Computed values

Q: What does r2SCAN with HSE06's shift give for amorphous Ge₂₁P₁₅Te₃₅Se₂₉ (remark: a learned potential made the glass)?
A: The n at 1550 nm is 3.577.

Q: What does r2SCAN with spin–orbit coupling give for free holes in ScO₂ (space group C2/m)?
A: The maximum PF/τ at 300 K is 20 ×10¹⁰ W/(m K² s), the maximum PF/τ at 600 K is 44 ×10¹⁰ W/(m K² s) and the maximum PF/τ at 900 K is 61 ×10¹⁰ W/(m K² s).

Task: estimate the r2SCAN+rVV10 result for Y₆Bi₃TeSe₂ (space group C2/m).
Answer: modulus of elasticity in shear 39.9 GPa, elastic modulus (E) 100 GPa, Poisson's ratio σ 0.26, theoretical density 7.10 g/cc, inverse volume compressibility 68.2 GPa and A_U 1.5

Task: estimate the r2SCAN+rVV10 result for InBr₃ (space group C2/m).
Answer: specific heat c_v at 298 K 0.273 J/g·K

Task: estimate the DFT-PBEsol result for Zr₃As₄ (space group I4̄3d) (-0.8% [001] uniaxial strain).
Answer: DOS within ~0.4 eV of E_F 0.268 states/eV per atom, total energy per atom referenced to zero strain 0.751 meV per atom and stress along the uniaxial loading direction (positive for tension) -1.565 GPa

Task: estimate the r2SCAN+D3(BJ) result for HfSn₂S₆ (space group R3̄) (0.5 GPa).
Answer: lowest zone-center optical phonon frequency (negative if imaginary) 33.82 cm-1

Q: What does DFT-r2SCAN give for the (112̄) La₅Ir₂O₁₂ surface (space group C2/m) (outermost layer O, subsurface IrO₄, from the bulk band edges)?
A: The surface electron affinity χ is 3.93 eV.

Task: estimate the r2SCAN+rVV10 result for amorphous Hf63Ti20La17 oxide (remark: a learned potential made the glass).
Answer: dielectric constant (electronic part) 4.44 and static permittivity ε_s 23.4

Task: estimate the HSE06 on a learned potential's paths result for Zn vacancy hopping in spinel ZnGa₂O₄ (ion charge: 2, path: the easiest).
Answer: migration barrier E_m 0.66 eV

Q: What does DFT-r2SCAN give for Mg₂Hf₂Zr (space group I4/mmm)?
A: The average volume per atom is 22.3 A^3/atom.

Q: What does HSE06+D3 give for AgSbS2 (space group Pnma)?
A: The theoretical density is 5.242 g/cc, the mean nearest-neighbor separation is 2.469 Å, the unit-cell edge length a is 6.253 Å, the unit cell dimension b is 3.841 Å, the lattice parameter c is 15.50 Å and the average of the 4 shortest interatomic distances from the Ag site is 2.565 Å.
In experiments on AgSbS2 (miargyrite, C2/c), the density is 5.25 g/cm³.

Q: What does r2SCAN+rVV10 give for NaInZrTeSe₆ (space group C2)?
A: The magnetic moment is 0.00 Bohr magnetons per atom.

Task: estimate the r2SCAN+U result for CuCdF4 (space group I4/mcm).
Answer: Cu 3d orbital occupancy per atom 9.1, centroid of the occupied Cu 3d PDOS (E_VBM = 0) -2.25 eV, Cd 4d orbital occupancy per atom 10, centroid of the occupied Cd 4d PDOS (E_VBM = 0) -4.96 eV, F 2p orbital occupancy per atom 5.7 and centroid of the occupied F 2p PDOS (E_VBM = 0) -2.33 eV

Task: estimate the DFT-r2SCAN result for N hopping between interstitial positions in La₂O₃ (hexagonal, q=+3) (remark: this method missed its lab check).
Answer: activation energy for migration in the (0 0 1) plane 0.56 eV

Q: What does DFT-r2SCAN give for Au₅ZnSb (space group P4/mmm)?
A: The density of states at the Fermi energy is 0.36 per eV per atom.

Task: estimate the r2SCAN+rVV10 result for amorphous Ge₂₆Se₅₂S₂₂ (remark: a learned potential made the glass; this method failed its lab check; its conductivities tend to be low).
Answer: κ_AF at 600 K 0.142 W/mK

Q: What does r2SCAN+rVV10 give for C₁₀H₇ClN₄ (space group P1̄)?
A: The average volume per atom is 10.5 A^3/atom.
Measurements on it find a volume of 11.31 Å³/atom (293 K, diffraction).

Task: estimate the r2SCAN+D3(BJ) result for In2Al5As6Sb (space group R3m) (-0.75% biaxial strain in the (0001) plane).
Answer: total energy per atom referenced to zero strain 1.284 meV per atom and ⟨σ_∥⟩ (tension positive) -1.126 GPa

Task: estimate the TM result for In2Al2N3P (space group Pmm2).
Answer: heat of formation -0.44 eV atom⁻¹

Q: What does MACE-MPA-0 (machine-learned potential) give for CoRh₃Bi₄P₄ (space group P1)?
A: The average volume per atom is 19.7 A^3/atom.

Task: estimate the DFT-r2SCAN result for indium dissolved at low concentration in full-Heusler Co₂FeGe (remark: it replaces Ge).
Answer: solution energy at the solubility limit 0.51 eV and volume change ΔV 5.4 Å³ per solute atom

Q: What does r2SCAN+rVV10 give for CaLaBi (space group I4/mmm)?
A: The magnetic moment is 0.15 Bohr magnetons per atom.

Task: estimate the DFT-r2SCAN result for LaY₂Mg (space group P4mm).
Answer: plasma energy 2.32 eV, RMS Fermi velocity 2.95 ×10⁵ m/s, ρ_0 × λ 28.2 ×10⁻¹⁶ Ω m², ω_p,min 1.50 eV, maximum plasma energy ħω_p 2.63 eV and product of bulk resistivity and mean free path (ρ_0λ) along the optimal axis 22.2 ×10⁻¹⁶ Ω m²

Task: estimate the HSE06+D3 result for an isolated sheet of In₄S₂Se₃Te (space group Pm) (1 layer thick).
Answer: theoretical energy band gap 0.89 eV